With HSE06 hybrid DFT, we obtain for K$_4$(CO$_3$)$_2$·3H$_2$O (C2/c) a calculated E$_{gap}$ of 6.17 eV.
Calculations on Ti2WIn (P4/mmm) with AM05 yield a formation energy of -0.20 eV per atom.
With r2SCAN meta-GGA, we obtain for Ba$_2$Ru$_4$Ge$_3$As (Amm2) a real part of the dielectric constant at a wavelength of 633 nm of 6.4 and an imaginary part of the relative permittivity at 633 nm of 12.
Calculations on As$_\text{i}$ in chalcopyrite Ga$_2$SbAs with r²SCAN+rVV10 with HSE06 band edges (remark: further charges may be stable) yield a zero-phonon energy for hole capture at a centre of charge 0 of 0.60 eV and a Franck-Condon shift d$_{FC}$ for capture of a hole by a center of charge 0 of 0.61 eV.
Calculations on AlTi$_4$N$_3$ MAX phase with LAK yield an isotropic shear modulus of 163 GPa, an orientation-averaged Young's modulus of 388 GPa, a Poisson's ratio (polycrystalline average) of 0.192, a c$_{11}$ of 429 GPa, a c$_{12}$ of 106 GPa and a c$_{13}$ of 107 GPa. As measured, AlTi4N3 (P63/mmc) has a shear modulus of 127 GPa, a Young's modulus of 310 GPa (polycrystal, less than 1 vol% TiN) and a Poisson's ratio of 0.22 (polycrystal, 295 K, ultrasonic pulse-echo).
With r2SCAN meta-GGA, we obtain for Ag4ZnIn (P4/mmm) a volume per atom of 17.6 Å³/atom.
With r2SCAN meta-GGA, we obtain for Zr5Sn3Sb (P63/mcm) a total DOS at the Fermi energy calculated with SOC of 0.40 per eV per atom.
Calculations on La$_2$PdCuGe$_2$ (P$\bar{6}$m2) with r2SCAN meta-GGA yield a La 5d contribution to N(E$_F$) in states per eV per La atom of 0.32, a La 4f contribution to N(E$_F$) in states per eV per La atom of 0.058, a Pd 4d contribution to N(E$_F$) in states per eV per Pd atom of 0.19, a Cu 3d contribution to N(E$_F$) in states per eV per Cu atom of 0.12, a Ge 4s contribution to N(E$_F$) in states per eV per Ge atom of 0.010 and a Ge 4p contribution to N(E$_F$) in states per eV per Ge atom of 0.48.